First-principles data

| compound | symmetry | system | functional | remark | result | lab value |
|---|---|---|---|---|---|---|
| orthorhombic K₂Zn₂Be₂Si₃O₁₁ | Imma | - | r2SCAN | without LO-TO splitting | top zone-centre optical mode 1101 cm-1 | - |
| La4Se3S3 | Pm | 1 + 1 superlattice | TPSSh | - | threshold energy for strong absorption (10 per micrometer) 2.867 eV; power reflection coefficient at 589 nm 26.12 %; 589 nm refractive index 3.087; k at 589 nm 0.099; 193 nm refractive index 2.141; k at 193 nm 2.125 | - |
| trigonal RuRh₇Pt₄ | P3̄m1 | - | r2SCAN | - | Fermi-level spin polarization 9 % | - |
| rhombohedral Cs₄La₃YSe₈ | R3̄m | - | HSE06 | - | calculated band gap including spin-orbit coupling 2.69 eV | - |
| monoclinic La₄CuAl | P2₁/m | - | r2SCAN | - | absorptive part of the interband relative permittivity at 0.5 eV 80; absorptive part of the interband relative permittivity at 0.75 eV 58; absorptive part of the interband relative permittivity at 1 eV 47; absorptive part of the interband relative permittivity at 1.25 eV 41; absorptive part of the interband relative permittivity at 1.5 eV 36; absorptive part of the interband relative permittivity at 2 eV 23 | - |
| Mo₅Si₃(110) [I4/mcm]/AlInP₂(112) [P4̄m2] [zincblende (110)] interface | - | - | r2SCAN+rVV10 | this method failed a lab check: work of separation | ideal work of separation (W_sep) 2.53 J m-2 | - |
| tetragonal Ti₂NbCo | P4/mmm | - | r2SCAN | - | bulk modulus 149 GPa | - |
| triclinic KZn₂(HPO₄)(PO₄) | P1̄ | - | r2SCAN | - | bulk modulus 45 GPa | - |
| FrPb(CO3)F | P-6m2 | - | r2SCAN | - | cell volume per atom 18.6 Å³/atom | - |
| tetragonal K₂NiF₄ | I4/mmm | - | r2SCAN+U | - | mean atoms-in-molecules (AIM) basin volume for K 18.8 Å³; mean atoms-in-molecules (AIM) basin volume for Ni 8.5 Å³; mean atoms-in-molecules (AIM) basin volume for F 14.5 Å³ | - |
| monoclinic LaV₃Sb₄ | Cm | - | r2SCAN | - | highest magnetic moment on any atom 1.91 μ_B; net magnetization 0.00 T; spin polarization ratio at the Fermi energy (absolute value) 0.00 % | - |
| SmGd3Al4O12 | Pm | (100) surface | r2SCAN | - | surface energy 1.79 J m-2 | - |
| BaS2 | I4/mcm | - | r2SCAN | - | cell volume per atom 27.8 Å³/atom | BaS2 (C2/c): volume = 29.04 Å³/atom (diffraction) |
| monoclinic BHSe | C2/m | - | r2SCAN+rVV10 | - | H NQCC (absolute value) 0.137 MHz; highest H NQR frequency 0.103 MHz; principal EFG component Vzz at the Se site -14.8 ×10²¹ V/m²; EFG asymmetry parameter η at the Se site 0.57 | - |
| 4H-SiC | - | pair made of P substituting for Si and O in an interstitial position | HSE06 | - | E_bind (isolated defects minus complex) for Fermi energy at the valence band edge -0.11 eV; E_bind (isolated defects minus complex) for Fermi energy at mid-gap 0.26 eV; E_bind (isolated defects minus complex) for Fermi energy at the conduction band edge 0.71 eV; E_bind (isolated defects minus complex) for neutral pair from neutral constituents 0.47 eV | - |
| NaCl(100) [Fm3̄m] deposited on ZnTe(100) [F4̄3m] | - | - | r2SCAN+rVV10 with HSE06 band edges | - | band offset VBM(NaCl) − VBM(ZnTe) -3.78 eV; band offset CBM(NaCl) − CBM(ZnTe) 0.867 eV | - |
| Y2Sn3Sb | I41/amd | - | r2SCAN+rVV10, harmonic | - | single-axis r.m.s. atomic displacement √⟨u²⟩ of Sn at T = 298 K (r2SCAN with van der Waals correction) 0.0909 Å | - |
| triclinic MnNb₄O₁₂ | P1 | - | r2SCAN+U | - | electron effective mass m* 5.00 m₀ | - |
| Mg4NiIr | P4/mmm | - | r2SCAN | - | Ni spin moment magnitude (with SOC) 0.32 μ_B | - |
| tetragonal Zr₃Ni₄Bi₂Sb₂ | I4̄2m | n-type carriers | r2SCAN + spin-orbit coupling | The undoped crystal's own electrons and holes change the coefficient by 10 μV/K or more up to 10¹⁸ per cm³ at 600 K and up to 10¹⁹ at 900 K, and the second set's often at heavier doping and lower temperature too. Those values hang on the gap, and on giving electrons and holes the same relaxation time. HSE06 gives these bands a gap of 0.59 eV | absolute Seebeck coefficient S(T = 900 K) at doping level N = 1e+18 cm⁻³ -113 uV/K; absolute Seebeck coefficient S(T = 900 K) at doping level N = 1e+19 cm⁻³ -309 uV/K; absolute Seebeck coefficient S(T = 900 K) at doping level N = 1e+20 cm⁻³ -323 uV/K; absolute Seebeck coefficient S(T = 900 K) at doping level N = 1e+21 cm⁻³ -151 uV/K | - |
| orthorhombic InAl₂B₂N₅ | Imm2 | +1.5% [001] uniaxial strain | PBEsol | - | cell volume per atom 9.2 Å³/atom | - |
| orthorhombic As | Cmce | - | r2SCAN+rVV10 | - | C11 130 GPa; C12 11.5 GPa; C13 41.0 GPa; C22 52.7 GPa; C23 3.9 GPa; C33 45.6 GPa | - |
| monoclinic Na₂MnNpTe₄ | P2/m | - | r2SCAN+rVV10 | - | mean atoms-in-molecules (AIM) charge on Na 0.85 e; mean atoms-in-molecules (AIM) charge on Mn 1.04 e; mean atoms-in-molecules (AIM) charge on Np 1.67 e; mean atoms-in-molecules (AIM) charge on Te -1.10 e | - |
| Hg3ZnS4 | P-43m | S on Zn's site | r2SCAN+rVV10 with HSE06 band edges | - | no-phonon line energy for hole trapping by the defect in charge state 0 0.64 eV; structural relaxation energy after a defect of charge 0 captures a hole 0.41 eV | - |